First-principles data

Formula & Symmetry & Case & measured & Functional & Result \\
\hline
Cu2Sb-type MnAlGe & - & double counting: fixed, kelvin: 600, wavelength: 633 & MnAlGe (P4/nmm): band gap 0 eV (metallic, no gap) & r²SCAN+DMFT at 600 K with a fixed double counting & E$_g$ from paramagnetic DMFT optics 0.0 eV; R(633 nm) from DMFT 47 % \\
Fe$_6$Ga$_2$Al & P-3m1, no. 164 & double counting: fixed, bands: r2scan, kelvin: 600, wavelength: 5000 & - & r²SCAN+DMFT at 600 K with a fixed double counting & E$_g$ from paramagnetic DMFT optics 0.0 eV; R(5000 nm) from DMFT 82 %; absorption coefficient at a wavelength of 5000 nm from dynamical mean-field theory 25.8 per μm; DMFT optical conductivity integrated up to 0.5 eV, normalized to the band-structure value 94 %; solar absorptance α$_s$ of a planar surface (DMFT) 41.8 %; visible light transmittance of a 10 nm metal film (DMFT) 26 % \\
NbN & Fm-3m, no. 225 & double counting: following, bands: r2scan, kelvin: 600, wavelength: 633 & NbN (δ, cubic, Fm-3m): band gap 0 eV (a metal, no gap) & r²SCAN+DMFT at 600 K with no U on the anions & E$_g$ from paramagnetic DMFT optics 0.0 eV; R(633 nm) from DMFT 90 %; T$_{vis}$ of a 10 nm film from DMFT 35 % \\